{"formula": "r-BS", "xc": "r²SCAN+rVV10", "hole mass (in the ab plane) [m_e]": 1.7, "hole mass (along c) [m_e]": 0.26, "experimental value": "hole mass = 0.93 m_e (in the basal plane, 295 K, micro-ARPES)"}
{"formula": "O-Si-N glass (36.4 at.% Si and 18.2 at.% N, balance O)", "case": "gallium dopant on a silicon site, mean across sites", "xc": "HSE06", "remark": "this method missed its lab check in oxides; a learned potential made the glass; HSE06 spreads holes too much in silica; only 3 of 6 sites gave a value", "vertical level above valence band (charge -2 to -1) [eV]": 3.41, "vertical level below conduction band (charge -2 to -1) [eV]": 2.21}
{"formula": "CuBS2", "sg": "R3c, rhombohedral", "xc": "r2SCAN", "volume [Å³/atom]": 17.8}
{"formula": "Sr2Pd4Sb3P", "sg": "P-4m2", "xc": "r2SCAN", "computed band gap [eV]": 0.00}
{"formula": "S in place of Si at the interface of TiSi(101) on Si(001)", "case": "1.69×10¹⁴ per cm²", "xc": "r2SCAN", "remark": "a nearly equal site gives another shift; a lone dopant may differ; an idealized interface; this method failed its lab check", "segregation energy (from the interior of Si) [eV]": -1.92, "segregation energy (from the interior of TiSi) [eV]": -0.38, "partition energy (inside TiSi less inside Si) [eV]": -1.54, "shift of the electron barrier (doped less clean) [eV]": 0.00}
{"formula": "HfZrCo", "sg": "Ima2", "xc": "r2SCAN", "largest spin moment within a sphere [μB]": 0.80, "best other order less best altermagnet [meV per magnetic atom]": -22}
{"formula": "HfRh2Ga", "sg": "I4/mmm, tetragonal", "xc": "PBEsol", "phonon-limited resistivity at 300 K [μΩ cm]": 13.9}
{"formula": "GeSi6C7", "sg": "I-4m2, tetragonal", "case": "in the SnSi6C7 lattice", "xc": "mBJ", "computed band gap [eV]": 2.31}